First-principles data

1. ScTi in P-6m2, periodic 1/1 multilayer: SevenNet-l3i5 (machine-learned potential) bulk modulus 92 GPa
2. Sr2Ca2AsBiO in I4mm, (110) biaxial strain, ε = +3%: HLE17 (remark: doubtful) extinction coefficient at 589 nm 0.373
3. NdMoO4Br in P-1, manganese substitutional on molybdenum, 2i position, fractional coordinates 0.23, 0.82, 0.13: r2SCAN with HSE06 band edges (remark: 4f levels left out) transition level above valence band (0/-1) 0.91 eV, transition level below conduction band (0/-1) 2.16 eV, transition level above valence band (-1/-2) 2.74 eV, transition level below conduction band (-1/-2) 0.33 eV
4. CeCuSi in P6_3/mmc: DFT-HSE06 volume 21.0 Å³ per atom [experimental value: volume = 20.44 Å³/atom (diffraction)]
5. zinc-blende MgSe in F-43m: DFT-r2SCAN net moment 0.00 μB per atom
6. Rh2ZrSi in Cmcm: DFT-r2SCAN bulk modulus 211 GPa
7. cubic SrTiO3(100)/thortveitite-type In2Si2O7(110) stack: r2SCAN+rVV10 with HSE06 band edges valence offset (film less substrate) 1.24 eV, conduction offset (film less substrate) -0.199 eV
8. PtCuZn4 in C2/m: PET-OMAD-S (machine-learned potential) shear modulus (Hill average) 35.57 GPa, Young's modulus (Hill average) 97.96 GPa, Poisson's ratio (Hill average) 0.377, longitudinal speed of sound in a polycrystal 4.087 km/s, transverse speed of sound in a polycrystal 1.816 km/s, elastic Debye temperature 257.2 K